Computed values

With r2SCAN+D4, we obtain for strontium peroxide in Cmcm a calculated band gap of 3.02 eV.
With GW (G₀W₀@r2SCAN), we obtain for HgCd4Se5 in R3m a calculated band gap of 0.99 eV.
With r2SCAN0, we obtain for C6Cl3F3 in C2/c a calculated band gap of 5.71 eV.
Calculations on GdInF6 in Fm-3m with HSE06 yield a calculated band gap of 7.95 eV.
When In0.75Ga0.25P (P63mc) is measured, the band gap is 1.6 eV (nanostructure, 10 K, photoluminescence assigned to band-to-band emission). With an optimally tuned hybrid with spin-orbit coupling, we obtain for In3GaP4 in P-43m a calculated band gap of 1.54 eV.
Calculations on iodosyl trifluoride in P2_12_12_1 with GW (G₀W₀@r2SCAN) yield a calculated band gap of 6.35 eV.
Calculations on VP2O7 in P-1 with r2SCAN+U yield a calculated band gap of 1.07 eV.
Calculations on ordered Sn0.125Ge0.25Si0.625 in R3m with PBEsol yield a calculated band gap of 0.00 eV.
With r2SCAN+rVV10, we obtain for Mo3Te2S4 in P3m1 a calculated band gap of 0.00 eV.
With DD-RSH-CAM, we obtain for In2Si2O7 in C2/m (-4.5% biaxial strain in the (010) plane, other dimensions held) a calculated band gap of 7.37 eV.
With r2SCAN+rVV10, we obtain for AgAsBr4 in C2/c a calculated band gap of 2.16 eV.
Calculations on MgGeTe2 in R-3m with r2SCAN+rVV10 yield a calculated band gap of 0.43 eV.
Calculations on Li2Nb(PO4)2 in Pnnm with HSE06 yield a calculated band gap of 2.21 eV.
Calculations on La2ZnN2 in I4/mmm with r2SCAN yield a calculated band gap of 0.00 eV.
With r2SCAN+rVV10, we obtain for Yb3Cu2O4Br2 in I4/mmm a calculated band gap of 0.00 eV.
Calculations on Tl4SI2 in Pbam with HSE06 yield a calculated band gap of 1.58 eV.
With HSE06, we obtain for HfNbSe3Te in Pm a calculated band gap of 0.00 eV.
Calculations on K3BiPu2O9 in Cm with HSE06 yield a calculated band gap of 2.01 eV.
With r2SCAN+rVV10, we obtain for Ga2RuO3(O2)2 in C2/m a calculated band gap of 0.64 eV.
Calculations on C12H13NO8 in P-1 with HSE06 yield a calculated band gap of 4.32 eV.
With r2SCAN, we obtain for Sc8OsIr7 in Pm-3m a calculated band gap of 0.00 eV.
Calculations on CaNiO3 in P63mc with GW (G₀W₀@r2SCAN) yield a calculated band gap of 3.06 eV.
With r2SCAN, we obtain for La2CoCuO6(11-20) in R-3 (5.5 Å film) a calculated band gap of 0.00 eV.
Calculations on LaSn in P2_1/m with PBEsol yield a calculated band gap of 0.00 eV.
With PBEsol, we obtain for BaPt2As in Fddd a calculated band gap of 0.00 eV.
With HSE06, we obtain for Ag2CoBr4 in I-42m a calculated band gap of 3.17 eV.
With PBE0-1/3, we obtain for Al6As5Sb in P3m1 (-1.5% biaxial strain in the (0001) plane) a calculated band gap of 2.03 eV.
With r2SCAN, we obtain for CaAs2 in P2_1/m a calculated band gap of 0.00 eV.
Calculations on Ce3O4Br in Cmcm with r2SCAN+U yield a calculated band gap of 1.27 eV.
With HSE06, we obtain for Fr2Zr(PO4)2 in P-3m1 a calculated band gap of 5.90 eV.
Calculations on InZrTaO6 in P-31c with r2SCAN yield a calculated band gap of 3.51 eV.
With HSE06, we obtain for Ce2SiO4Se in Pbcm a calculated band gap of 3.45 eV.